Formula, Space group, Case, expt., Theory, Result
chromium mononitride, P-6m2, lattice fixed to that of MoN, "unstrained CrN (orthorhombic antiferromagnetic, Pnma): ordered moment 2.36 μB (for Cr, neutron diffraction)", HSE, average DOS within approximately ±0.2 eV of the Fermi level 0.145 states/eV per atom; spin polarization near the Fermi level 100 %; largest atomic spin magnetic moment 1.266 Bohr magnetons
PbGaPuO5, C2/c, -, -, r²SCAN, "m_h* (19° from a*) 2.7 m_0; b-axis hole mass m_h,b 7.5 m_0; hole effective mass at 19° from the c axis 7.9 m_0"